When C7H6ClNO [P21/c] is calculated with r2SCAN+rVV10 shifted to the HSE06 gap, the static refractive index n(0) is 1.86, the electronic part of the relative permittivity (εel) is 3.44, the n(589 nm) is 1.93, the Δn(λ → ∞) is 0.487, the Δn(589 nm) is 0.590 and the Vd is 14. When ordered Sr0.5Ca0.5RuO4 [P-3m1, trigonal] is calculated with r2SCAN, the Ca quadrupolar coupling magnitude is 2.87 MHz, the highest Ca NQR frequency is 0.615 MHz, the zz component of the Ru electric-field-gradient tensor in its principal axis system is 3.42 ×10²¹ V/m², the ruthenium electric field gradient (EFG) asymmetry parameter is 0.03, the Ru quadrupolar coupling magnitude is 38.0 MHz and the highest Ru NQR frequency is 11.4 MHz. When PdCuLi2Cl6 [P1, triclinic] is calculated with r2SCAN, the density of states effective mass for electrons is 5.9 m₀, the effective density of states at the conduction band edge at 300 K is 3.6e+20 cm⁻³, the CB1–CB2 separation within the CBM spin channel is 0.90 eV, the hole effective mass mh* is 3.1 m₀, the density-of-states mass md* for holes is 4.2 m₀ and the effective density of states in the valence band at 300 K is 2.2e+20 cm⁻³. We ran HSE06 on CuPS3 [P4_2/mnm, tetragonal] (at 2 GPa) and found that its theoretical energy gap is 2.3 eV. Experimentally, CuPS3 (P42/mnm) at ambient pressure has a band gap of 2.2 eV (298 K, UV-vis diffuse reflectance). When NiS(02-21) deposited on BeTe(110) is calculated with r2SCAN+rVV10, the shortest distance across the interface is 2.05 angstrom and the interface dipole is 0.464 eV. We ran r2SCAN on Zn5Ag5Sr2 [Pmmm, orthorhombic] and found that its volume is 20 Å^3/atom. When LaBa2F8 [I4/mmm, tetragonal] is calculated with r2SCAN, the Bader volume averaged over Ba sites is 22.1 Å3, the Bader volume averaged over La sites is 17.5 Å3 and the Bader volume averaged over F sites is 13.5 Å3. We ran r2SCAN on ordered Ba0.5Ca0.5TiO3 [Amm2, orthorhombic] (at 300 K) and found that its upper cut-off frequency enclosing 50% of the integrated spectral thermal conductivity κ(ω) is 77 cm-1 and its upper cut-off frequency enclosing 90% of the integrated spectral thermal conductivity κ(ω) is 362 cm-1. We ran r2SCAN on La2Co9Al [Cmmm] and found that its ωp is 3.32 eV, its rms Fermi velocity ⟨v_F²⟩^(1/2) is 2.85 ×10⁵ m/s, its ρ0 × λ is 15.9 ×10⁻¹⁶ Ω m², its ωp,min is 3.26 eV, its Drude plasma energy (maximum over directions) is 3.45 eV and its resistivity scaling figure of merit ρλ for the best axis is 14.4 ×10⁻¹⁶ Ω m². When Ba3Ca2O5 [P3] is calculated with r2SCAN, the density is 5.10 g/cm3, the energy relative to the most stable decomposition products is 55 meV/atom and the atomization energy per atom is 5.34 eV atom⁻¹. We ran PBEsol on ordered CdAl0.5Ga0.5AsS [Pm, monoclinic] and found that its volume is 24 Å^3/atom. When Na2CaPd2O6 [C2/m] is calculated with r2SCAN, the zz component of the Na electric-field-gradient tensor in its principal axis system is -1.19 ×10²¹ V/m², the sodium electric field gradient (EFG) asymmetry parameter is 0.67, the Na quadrupolar coupling magnitude is 2.99 MHz, the highest Na NQR frequency is 1.60 MHz, the zz component of the Ca electric-field-gradient tensor in its principal axis system is 3.62 ×10²¹ V/m² and the calcium electric field gradient (EFG) asymmetry parameter is 0.06. When C2H3InO5 [I-42d, tetragonal] is calculated with r2SCAN+rVV10, the Pugh's ratio B/G is 3.89, the longitudinal wave velocity is 4.09 km s⁻¹, the transverse sound velocity is 1.79 km s⁻¹, the average sound velocity is 2.02 km s⁻¹, the ΘD is 274 K and the minimum lattice thermal conductivity κ_min is 0.89 W/m-K. When Ge2Sb2Se5 [P-3m1] is calculated with HSE06 with spin–orbit coupling, the intrinsic S at 300 K is 10 μV/K, the intrinsic S at 600 K is -11 μV/K and the intrinsic S at 900 K is -25 μV/K. When CrMo5Nb6 [Immm, orthorhombic] is calculated with r2SCAN, the magnetic moment is 0.0 μB per atom. When Sc4RhCo2Mg [R-3m] is calculated with r2SCAN, the theoretical energy gap is 0.0 eV. We ran rev-vdW-DF2 on NbS2 [P-6m2] and found that its exfoliation energy per unit area is 25.81 meV Å⁻². When Sb-121 Moessbauer spectrometry of KSbCl4 [C2/c, monoclinic] is calculated with r2SCAN+rVV10, the Sb isomer shift relative to InSb is -6.77 mm/s, the nuclear quadrupole coupling constant of antimony is 8.12 mm/s, the zz component of the Sb electric-field-gradient tensor in its principal axis system is -18.5 ×10²¹ V/m² and the antimony electric field gradient (EFG) asymmetry parameter is 0.21. When PtPdCoFe3 [P2/m, monoclinic] (1 + 1 superlattice) is calculated with PET-OMat-S (machine-learned potential), the formation enthalpy is -0.1 eV atom⁻¹. We ran r2SCAN on AlPdRuMn [F-43m, cubic] and found that its magnetic moment is 0.0 μB per atom. When C13H3BBr6F2N2S [P-1, triclinic] is calculated with r2SCAN+rVV10, the mean Bader effective charge QB of F is -0.86 e. We ran HSE06+D3 on C3H12AlN [R3m] (+2.4% biaxial strain in the (11-20) plane) and found that its theoretical energy gap is 6.6 eV. When Cu2YO4 [I4_1/a, tetragonal] is calculated with r2SCAN, the modulus of rigidity is 71.5 GPa, the Young modulus is 189 GPa, the Poisson's ratio (μ) is 0.32, the density is 6.12 g/cm3, the incompressibility K is 171 GPa and the universal anisotropic index is 0.88. When ordered BaS0.25Se0.75 [Cmmm, orthorhombic] (+2.4% biaxial strain in the (100) plane, other dimensions held) is calculated with r2SCAN+SOC, the strain energy is 11.47 meV/atom and the average in-plane stress (σxx + σyy)/2 (tensile > 0) is 2.027 GPa.